Simulation summary

[r²SCAN] YbNi (Pnma): energy above the ground-state hull = 4 meV per atom, cohesive energy per atom = 3.60 eV atom⁻¹, total density of states (TDOS) at E_F = 2.07 per eV per atom, γ_band = 9.76 mJ/(mol K²), crystal density = 9.78 g/cc, formation energy with SOC = -0.300 eV atom⁻¹ [measured: formation enthalpy = -56 kJ/mol, or -0.2902 eV/atom (direct reaction calorimetry)]
[r²SCAN] rhombohedral Sc4Pd2Al (R-3m, No. 166): energy above the ground-state hull = 88 meV per atom, cohesive energy per atom = 4.59 eV atom⁻¹, total density of states (TDOS) at E_F = 0.86 per eV per atom, γ_band = 14.28 mJ/(mol K²), crystal density = 4.98 g/cc
[r²SCAN] tetragonal Y3Ru2Au (P4/mmm, No. 123): energy above the ground-state hull = 0.0 meV per atom, cohesive energy per atom = 5.28 eV atom⁻¹, total density of states (TDOS) at E_F = 0.49 per eV per atom, γ_band = 6.96 mJ/(mol K²), crystal density = 8.90 g/cc, formation energy with SOC = -0.559 eV atom⁻¹
[r²SCAN] trigonal Cs3CaNp2O9 (P-3m1, No. 164): energy above the ground-state hull = 92 meV per atom, cohesive energy per atom = 5.24 eV atom⁻¹, total density of states (TDOS) at E_F = 0.74 per eV per atom, γ_band = 26.4 mJ/(mol K²), crystal density = 6.87 g/cc, formation energy with SOC = -2.723 eV atom⁻¹
[r²SCAN] YZn2Ga2 (I4/mmm): energy above the ground-state hull = 50 meV per atom, cohesive energy per atom = 3.02 eV atom⁻¹, total density of states (TDOS) at E_F = 0.23 per eV per atom, γ_band = 2.70 mJ/(mol K²), crystal density = 6.65 g/cc
[r2SCAN+U] CsCr2TiO8 (C2/m): energy above the ground-state hull = 55 meV per atom, total density of states (TDOS) at E_F = 0.15 per eV per atom, γ_band = 4.4 mJ/(mol K²), crystal density = 3.27 g/cc
[r²SCAN] CuNb3Se6 (P63/mcm): energy above the ground-state hull = 24 meV per atom, cohesive energy per atom = 4.73 eV atom⁻¹, total density of states (TDOS) at E_F = 0.65 per eV per atom, γ_band = 15.4 mJ/(mol K²), crystal density = 6.62 g/cc
[r²SCAN] orthorhombic YCoAl4 (Cmcm, No. 63): energy above the ground-state hull = 29 meV per atom, cohesive energy per atom = 4.36 eV atom⁻¹, total density of states (TDOS) at E_F = 0.33 per eV per atom, γ_band = 4.62 mJ/(mol K²), crystal density = 4.16 g/cc